First-principles data

compound  symmetry  system  method  result  measured
rubidium cadmium bromide (RbCdBr3)  Pnma  300 K  r2SCAN+rVV10  lattice thermal conductivity (a) 0.56 W/(m K); lattice thermal conductivity (b) 0.97 W/(m K); lattice thermal conductivity (c) 0.48 W/(m K)  -
Mo7Cr  R-3m  -  r2SCAN  volume 15 Å³ per atom  -
Ca2Pt3AgSn4  P-4m2  -  r2SCAN  unscreened plasma energy of free electrons 4.79 eV; least unscreened plasma energy over polarisations 3.20 eV; lowest plasmon 12.42 eV; plasmonic quality −ε1/ε2 at 633 nm 0.69; sunlight absorbed by an opaque piece 36 %; daylight through a 10 nm film 39 %  -
MoSn3As6  P2_1  -  r2SCAN+rVV10  density 6.69 g/cm³; energy above competing phases 84 meV/atom; cohesive energy 3.54 eV/atom; states at Fermi level 0.26 per eV per atom  -
Nb3Mo7  C2/m  -  r2SCAN  volume 16 Å³ per atom  -
Fe4O5  Cmcm  -  HSE06  electronic permittivity 7.03; refractive index 2.65; birefringence 0.232; reflectance below the gap 0.204; electronic polarisability 14.4 Å³ per formula unit  -
GaAl2N3  P4/nmm  -  PBEsol  theoretical band gap 2.3 eV  GaAl2N3 (alloy, P63mc): band gap 4.87 eV (film, optical transmittance and reflectance)
Sc6MoO12  R-3  -  HSE06  theoretical band gap 4.0 eV  -